Computed values

At the r²SCAN+rVV10 level, PbPo (Fm-3m) shows a cell volume per atom of 36.2 Å3/atom. Experimentally, it has a volume of 35.77 Å³/atom (diffraction).

According to r²SCAN, YAs₂O₄Cl (P42₁2) has a cell volume per atom of 15.1 Å3/atom.

At the r²SCAN level, MgZrGa₂ (P4/mmm) shows a cell volume per atom of 17.8 Å3/atom.

According to r²SCAN, Sc₃SiN (Pm3̄m) has a cell volume per atom of 16.2 Å3/atom.

According to r²SCAN, zinc-blende mercury(II) selenide has a cell volume per atom of 29.6 Å3/atom. In experiments on HgSe (F-43m), the volume is 28.07 Å³/atom (diffraction).

According to r²SCAN+rVV10, α-PbO2-type SnO2 (Pbcn) has a cell volume per atom of 11.8 Å3/atom. When SnO2 (P42/mnm) is measured, the volume is 11.92 Å³/atom (diffraction).

According to rigid-ion Morse (force field), BaMg₂O₃ (Immm) has a cell volume per atom of 13.3 Å3/atom.

According to r²SCAN, Co₂As₂O₇ (cobalt(II) pyroarsenate) (C2/m) (pressure: 15 GPa) has a cell volume per atom of 10.6 Å3/atom. Experiment gives Co2As2O7 (P-1) at ambient pressure a volume of 11.81 Å³/atom (295 K, diffraction).